Calculated properties

We ran r2SCAN+D4 on Ge3As2Te3 [No. 160] and found that its heat of formation is 0.0 eV/atom. When BiMnLaO [No. 129] is calculated with r2SCAN+rVV10, the heat of formation is -1.9 eV/atom. We ran DFT (r2SCAN) on forsterite (Mg2SiO4) [No. 62] and found that its heat of formation is -3.1 eV/atom. As measured, it has a formation enthalpy of -2176.9 kJ/mol (single crystal, 298.15 K, HF solution calorimetry). We ran HSE06+D3 on BiGaO3 [Cm] and found that its heat of formation is -1.6 eV/atom. When Zn3Co12Fe2La2 [No. 160] is calculated with DFT (r2SCAN), the heat of formation is -0.1 eV/atom. When Nb2Zr [No. 139] is calculated with DFT (r2SCAN), the heat of formation is 0.1 eV/atom. When CdHg2Sr [No. 225] is calculated with DFT-PBEsol, the heat of formation is -0.4 eV/atom. We ran DFT (r2SCAN) on ScYB4C2 [No. 71] and found that its heat of formation is -0.5 eV/atom. We ran DFT-PBEsol on Cr3Ga [Pm-3n] and found that its heat of formation is -0.1 eV/atom. Measurements on it find a formation enthalpy of -47.2 kJ/mol (powder, 298 K, direct synthesis calorimetry). We ran DFT (r2SCAN) on NiLaSi [No. 129] and found that its heat of formation is -0.7 eV/atom. When Rb3K5S4 [P-43m] is calculated with DFT (r2SCAN), the heat of formation is -1.2 eV/atom. When RbYS4 [P4/nbm] is calculated with r2SCAN+rVV10, the heat of formation is -1.5 eV/atom. When TiCe2O6 [No. 68] is calculated with DFT (r2SCAN), the heat of formation is -3.5 eV/atom. When YbIrIn5 [P4/mmm] is calculated with DFT (r2SCAN), the heat of formation is -0.5 eV/atom. When InAg2Au [No. 164] is calculated with PBEsol+D3(BJ), the heat of formation is 0.0 eV/atom. We ran DFT-PBE on Al6TiTa [No. 65] and found that its heat of formation is -0.4 eV/atom. When Mn7F18 [No. 148] is calculated with r2SCAN+U+rVV10, the heat of formation is -2.8 eV/atom. We ran DFT (r2SCAN) on BeNaP [No. 129] and found that its heat of formation is -0.6 eV/atom. We ran r2SCAN+D4 on WTe2 [Pnma] and found that its heat of formation is -0.1 eV/atom. When WTe2 (Pmn21) is measured, the formation enthalpy is -0.131 eV/atom (single crystal, 298.15 K, fluorine combustion calorimetry). When BaSrF4 [P21/m] is calculated with DFT (r2SCAN), the heat of formation is -4.2 eV/atom. We ran DFT (r2SCAN) on Ni3Ga [Pm-3m] and found that its heat of formation is -0.3 eV/atom. When Al4BeTi2Si [No. 123] is calculated with DFT (r2SCAN), the heat of formation is -0.3 eV/atom. When C15 Ni2Ca [No. 227] is calculated with DFT (r2SCAN), the heat of formation is -0.1 eV/atom. When KCuS [Pnma] is calculated with r2SCAN+rVV10, the heat of formation is -0.8 eV/atom.